According to DFT (PBE), RhIr (#123) has a V/N of 14.3 Å³ per atom.
At the DFT (PBE) level, MnRbAs (#129) shows a V/N of 33.6 Å³ per atom.
According to r2SCAN meta-GGA, TaOs4Ir3 (P-6m2) has a V/N of 14.5 Å³ per atom.
According to r2SCAN meta-GGA, Fe2TeSe3 (Pm) has a V/N of 17.7 Å³ per atom.
At the DFT (PBEsol) level, Ga3N2As (Imm2) shows a V/N of 14.4 Å³ per atom.
According to DFT (PBEsol), Cu3Se2 (P-421m) has a V/N of 16.9 Å³ per atom. Experiment gives Cu3Se2 (P-421m) a volume of 17.56 Å³/atom (diffraction).
According to r2SCAN meta-GGA, cubic scandium nitride has a V/N of 11.5 Å³ per atom. Measurements on it find a volume of 10.94 Å³/atom (diffraction).
According to optB86b-vdW, PbCaBr₄ (#18) has a V/N of 34.2 Å³ per atom.
According to DFT (PBE), Rh₃Ta₇B₈ (#191) has a V/N of 11.5 Å³ per atom.
At the r2SCAN+rVV10 level, Al₂HgTe₄ (#111) shows a V/N of 32.1 Å³ per atom.
According to r2SCAN meta-GGA, Mg₂YCa (#225) has a V/N of 29.3 Å³ per atom.
At the DFT (PBE) level, TmPd2Si2 (I4/mmm) shows a V/N of 16.9 Å³ per atom.